DFT results

According to r2SCAN+rVV10, C16H12HgN6O4 [P-1] has an atomic volume of 10.4 A^3/atom.
According to vdW-DF, InGa<sub>2</sub>AlAs<sub>4</sub> [R3m, no. 160] has an atomic volume of 26.8 A^3/atom.
At the PBEsol level, Nb<sub>4</sub>Pt<sub>2</sub>In<sub>5</sub> [P2/m, no. 10] shows an atomic volume of 18.6 A^3/atom.
At the r²SCAN level, CeCuGa3 [I4mm] shows an atomic volume of 18.6 A^3/atom. Measurements on it find a volume of 18.84 Å³/atom (293 K, diffraction).
According to PET-OMat-S (machine-learned potential), Ni<sub>3</sub>Co [P6<sub>3</sub>/mmc, no. 194] has an atomic volume of 10.8 A^3/atom.
At the SevenNet-0 (machine-learned potential) level, Zr<sub>2</sub>PdNi<sub>3</sub>In<sub>2</sub> [P-4m2, no. 115] (remark: doubtful: it relaxed to a cell whose proportions differ from the given one's by over 8%) shows an atomic volume of 16.4 A^3/atom.
According to SCAN+rVV10, AgAuSrO2 [C2/c] has an atomic volume of 17.1 A^3/atom.
At the PBEsol level, Al<sub>2</sub>NbVO<sub>8</sub> [Pmma, no. 51] ((001)-plane biaxial strain: -1.2%) shows an atomic volume of 11.5 A^3/atom.
At the r2SCAN+D3 level, CaC<sub>2</sub> [I4/mmm, no. 139] shows an atomic volume of 15.7 A^3/atom. In the lab, CaC2 (P-1) shows a volume of 16.32 Å³/atom (diffraction).
According to r²SCAN, Ti3PdC [Cmcm] has an atomic volume of 14.2 A^3/atom.
According to r²SCAN, BaCaMg<sub>4</sub>Sb<sub>2</sub>Bi<sub>2</sub> [Cm, no. 8] has an atomic volume of 31.5 A^3/atom.
According to r²SCAN, Sr<sub>4</sub>Al<sub>3</sub>Ge [Pmm2, no. 25] has an atomic volume of 32.4 A^3/atom.
According to vdW-DF3-opt2, Ba<sub>2</sub>HgS<sub>5</sub> [Pnma, no. 62] has an atomic volume of 27.1 A^3/atom. In the lab, it shows a volume of 27.67 Å³/atom (293 K, diffraction).
According to optB88-vdW, TiPdAl [P6<sub>3</sub>/mmc, no. 194] has an atomic volume of 15.3 A^3/atom.
According to PBEsol, Mg<sub>3</sub>Cu<sub>3</sub>S<sub>4</sub>Te<sub>2</sub> [P3m1, no. 156] has an atomic volume of 21.9 A^3/atom.
At the LDA level, chalcopyrite AuInTe<sub>2</sub> shows an atomic volume of 31.4 A^3/atom.
At the PET-OMAD-S (machine-learned potential) level, MgCd<sub>3</sub>Te<sub>3</sub>Se [R3m, no. 160] shows an atomic volume of 32.3 A^3/atom.
At the r2SCAN+rVV10 level, Fr<sub>2</sub>LiGdBr<sub>6</sub> [Fm-3m, no. 225] shows an atomic volume of 33.9 A^3/atom.
At the r²SCAN level, V2Te3 [R-3c] shows an atomic volume of 25.2 A^3/atom.
At the r²SCAN level, Sr2Cu4AlGe3 [P-4m2] shows an atomic volume of 18.4 A^3/atom.
According to rev-vdW-DF2, Cu<sub>2</sub>VSeS<sub>3</sub> [Cm, no. 8] has an atomic volume of 21.1 A^3/atom.
At the r2SCAN+rVV10 level, YPuI<sub>4</sub> [P2/m, no. 10] shows an atomic volume of 37.4 A^3/atom.
At the r²SCAN level, Rb<sub>2</sub>(AsF<sub>6</sub>)F<sub>2</sub> [C2/m, no. 12] shows an atomic volume of 19.2 A^3/atom.
According to PET-OMat-S (machine-learned potential), Mn<sub>3</sub>Ge [Pm-3n, no. 223] has an atomic volume of 11.7 A^3/atom.
At the r²SCAN level, BaLa<sub>5</sub>S<sub>8</sub> [I-4, no. 82] shows an atomic volume of 24.8 A^3/atom.
At the r²SCAN level, Li<sub>2</sub>Ti<sub>3</sub>S<sub>6</sub> [C2/m, no. 12] shows an atomic volume of 17.5 A^3/atom.
At the PBEsol level, PoO<sub>2</sub> [Fm-3m, no. 225] ((001)-plane biaxial strain: +1%) shows an atomic volume of 13.7 A^3/atom. Experimentally, unstrained PoO2 (Fm-3m) has a volume of 15.33 Å³/atom (diffraction).
According to r2SCAN+rVV10, SrNi(CN)<sub>4</sub>·5H<sub>2</sub>O [C2/m, no. 12] has an atomic volume of 10.6 A^3/atom.
At the r²SCAN level, PdSb [P2<sub>1</sub>/m, no. 11] shows an atomic volume of 19.9 A^3/atom. As measured, PdSb (P63/mmc) has a volume of 20.10 Å³/atom (diffraction).
At the r²SCAN level, Hg2MgO3 [Cmc21] shows an atomic volume of 15.5 A^3/atom.
At the PET-OMAD-S (machine-learned potential) level, Ag<sub>4</sub>Cu<sub>3</sub>Al [I4/mmm, no. 139] shows an atomic volume of 14.4 A^3/atom.
At the r2SCAN+rVV10 level, CuInZrTeSe<sub>2</sub> [Cmcm, no. 63] shows an atomic volume of 24.9 A^3/atom.